Simulation summary

According to r2SCAN meta-GGA, B2Pt7Sr3 (R-3m) (remark: metallic, and in good metals electrons carry most of the heat) has a bulk over shear modulus of 2.21, a longitudinal sound speed of 4.13 km/s, a transverse sound speed of 2.20 km/s, a mean sound speed of 2.45 km/s, a Debye temperature of 282 K and a minimum lattice thermal conductivity of 0.71 W/(m K).
According to r²SCAN+rVV10, AsLa4P2Se (P2/m) (remark: metallic, and in good metals electrons carry most of the heat) has a bulk over shear modulus of 1.68, a longitudinal sound speed of 4.92 km/s, a transverse sound speed of 2.84 km/s, a mean sound speed of 3.15 km/s, a Debye temperature of 308 K and a minimum lattice thermal conductivity of 0.64 W/(m K).
At the r²SCAN+rVV10 level, C7H7N3O2S (P-1) shows a bulk over shear modulus of 3.10, a longitudinal sound speed of 3.64 km/s, a transverse sound speed of 1.73 km/s, a mean sound speed of 1.94 km/s, a Debye temperature of 267 K and a minimum lattice thermal conductivity of 0.84 W/(m K).
At the r2SCAN meta-GGA level, CaScRuO6 (P-31c) (remark: metallic, and in good metals electrons carry most of the heat) shows a bulk over shear modulus of 2.17, a longitudinal sound speed of 6.38 km/s, a transverse sound speed of 3.41 km/s, a mean sound speed of 3.81 km/s, a Debye temperature of 483 K and a minimum lattice thermal conductivity of 1.3 W/(m K).
At the r2SCAN meta-GGA level, Fe2Pd8Sb (C2/m) (remark: metallic, and in good metals electrons carry most of the heat) shows a bulk over shear modulus of 3.54, a longitudinal sound speed of 4.59 km/s, a transverse sound speed of 2.08 km/s, a mean sound speed of 2.34 km/s, a Debye temperature of 282 K and a minimum lattice thermal conductivity of 0.80 W/(m K).
According to r2SCAN meta-GGA, Sc3PtGaAl2Ge2 (Amm2) (remark: metallic, and in good metals electrons carry most of the heat) has a bulk over shear modulus of 1.69, a longitudinal sound speed of 5.62 km/s, a transverse sound speed of 3.23 km/s, a mean sound speed of 3.59 km/s, a Debye temperature of 412 K and a minimum lattice thermal conductivity of 1.0 W/(m K).
At the r2SCAN meta-GGA level, RhY4Zn3 (P4/mmm) (remark: metallic, and in good metals electrons carry most of the heat) shows a bulk over shear modulus of 2.05, a longitudinal sound speed of 4.46 km/s, a transverse sound speed of 2.42 km/s, a mean sound speed of 2.70 km/s, a Debye temperature of 288 K and a minimum lattice thermal conductivity of 0.66 W/(m K).
According to r2SCAN meta-GGA, CuMg3O4 (Pm-3m) has a bulk over shear modulus of 1.59, a longitudinal sound speed of 8.47 km/s, a transverse sound speed of 4.95 km/s, a mean sound speed of 5.49 km/s, a Debye temperature of 779 K and a minimum lattice thermal conductivity of 2.3 W/(m K).
At the r2SCAN meta-GGA level, LuRu2 (P6_3/mmc) (remark: metallic, and in good metals electrons carry most of the heat) shows a bulk over shear modulus of 3.88, a longitudinal sound speed of 4.56 km/s, a transverse sound speed of 2.00 km/s, a mean sound speed of 2.25 km/s, a Debye temperature of 261 K and a minimum lattice thermal conductivity of 0.72 W/(m K). Experiment gives it a Debye temperature of 250 K (calorimetric, T³ term of the low-temperature heat capacity).
At the r2SCAN meta-GGA level, BaPRh (Cmce) (remark: metallic, and in good metals electrons carry most of the heat) shows a bulk over shear modulus of 2.77, a longitudinal sound speed of 4.35 km/s, a transverse sound speed of 2.15 km/s, a mean sound speed of 2.41 km/s, a Debye temperature of 247 K and a minimum lattice thermal conductivity of 0.57 W/(m K).
At the r²SCAN+rVV10 level, ordered SnTe0.5S1.5 (C2/m) shows a bulk over shear modulus of 1.65, a longitudinal sound speed of 3.39 km/s, a transverse sound speed of 1.96 km/s, a mean sound speed of 2.18 km/s, a Debye temperature of 220 K and a minimum lattice thermal conductivity of 0.47 W/(m K).
According to r²SCAN+U, CoO24P6V3 (P1) has a bulk over shear modulus of 1.48, a longitudinal sound speed of 6.21 km/s, a transverse sound speed of 3.71 km/s, a mean sound speed of 4.10 km/s, a Debye temperature of 525 K and a minimum lattice thermal conductivity of 1.4 W/(m K).
According to r2SCAN meta-GGA, Ba4Zn2Al3 (C2/m) (remark: metallic, and in good metals electrons carry most of the heat) has a bulk over shear modulus of 1.46, a longitudinal sound speed of 3.25 km/s, a transverse sound speed of 1.94 km/s, a mean sound speed of 2.15 km/s, a Debye temperature of 201 K and a minimum lattice thermal conductivity of 0.39 W/(m K).
At the r2SCAN meta-GGA level, RhRu3V4 (P4/mmm) (remark: metallic, and in good metals electrons carry most of the heat) shows a bulk over shear modulus of 2.92, a longitudinal sound speed of 6.19 km/s, a transverse sound speed of 3.00 km/s, a mean sound speed of 3.37 km/s, a Debye temperature of 421 K and a minimum lattice thermal conductivity of 1.2 W/(m K).
According to r2SCAN meta-GGA, BiO6PtSr (P312) (remark: metallic, and in good metals electrons carry most of the heat) has a bulk over shear modulus of 2.55, a longitudinal sound speed of 4.44 km/s, a transverse sound speed of 2.25 km/s, a mean sound speed of 2.52 km/s, a Debye temperature of 304 K and a minimum lattice thermal conductivity of 0.81 W/(m K).
According to r²SCAN+U, O32TaTi15 (P-4m2) (remark: metallic, and in good metals electrons carry most of the heat) has a bulk over shear modulus of 3.11, a longitudinal sound speed of 8.14 km/s, a transverse sound speed of 3.86 km/s, a mean sound speed of 4.34 km/s, a Debye temperature of 572 K and a minimum lattice thermal conductivity of 1.7 W/(m K).
At the r2SCAN meta-GGA level, Al4IrRhSr2 (Amm2) (remark: metallic, and in good metals electrons carry most of the heat) shows a bulk over shear modulus of 1.66, a longitudinal sound speed of 4.56 km/s, a transverse sound speed of 2.64 km/s, a mean sound speed of 2.93 km/s, a Debye temperature of 310 K and a minimum lattice thermal conductivity of 0.69 W/(m K).
At the r2SCAN meta-GGA level, PdPtSn2Zn3 (P6_3/mmc) (remark: metallic, and in good metals electrons carry most of the heat) shows a bulk over shear modulus of 2.91, a longitudinal sound speed of 4.15 km/s, a transverse sound speed of 2.01 km/s, a mean sound speed of 2.26 km/s, a Debye temperature of 256 K and a minimum lattice thermal conductivity of 0.66 W/(m K).
According to r2SCAN meta-GGA, Ta3TiV8 (P3m1) (remark: metallic, and in good metals electrons carry most of the heat) has a bulk over shear modulus of 5.55, a longitudinal sound speed of 5.11 km/s, a transverse sound speed of 1.95 km/s, a mean sound speed of 2.21 km/s, a Debye temperature of 268 K and a minimum lattice thermal conductivity of 0.83 W/(m K).
According to r2SCAN meta-GGA, Ga3PdSc (Pm-3m) (remark: metallic, and in good metals electrons carry most of the heat) has a bulk over shear modulus of 2.22, a longitudinal sound speed of 4.93 km/s, a transverse sound speed of 2.62 km/s, a mean sound speed of 2.92 km/s, a Debye temperature of 342 K and a minimum lattice thermal conductivity of 0.87 W/(m K).
According to r2SCAN meta-GGA, FeGe5Mn2 (P-4n2) (remark: metallic, and in good metals electrons carry most of the heat) has a bulk over shear modulus of 1.13, a longitudinal sound speed of 4.94 km/s, a transverse sound speed of 3.14 km/s, a mean sound speed of 3.45 km/s, a Debye temperature of 422 K and a minimum lattice thermal conductivity of 1.1 W/(m K).
According to r2SCAN meta-GGA, V5GaB2 (I4/mcm) (remark: metallic, and in good metals electrons carry most of the heat) has a bulk over shear modulus of 1.39, a longitudinal sound speed of 8.21 km/s, a transverse sound speed of 4.98 km/s, a mean sound speed of 5.50 km/s, a Debye temperature of 727 K and a minimum lattice thermal conductivity of 2.0 W/(m K).
At the r2SCAN meta-GGA level, Sr5Zn5Ga2 (C2/m) (remark: metallic, and in good metals electrons carry most of the heat) shows a bulk over shear modulus of 2.06, a longitudinal sound speed of 3.25 km/s, a transverse sound speed of 1.77 km/s, a mean sound speed of 1.97 km/s, a Debye temperature of 192 K and a minimum lattice thermal conductivity of 0.41 W/(m K).
At the r2SCAN meta-GGA level, Ca2O8Zr3 (C2/m) shows a bulk over shear modulus of 2.35, a longitudinal sound speed of 6.67 km/s, a transverse sound speed of 3.47 km/s, a mean sound speed of 3.89 km/s, a Debye temperature of 477 K and a minimum lattice thermal conductivity of 1.3 W/(m K).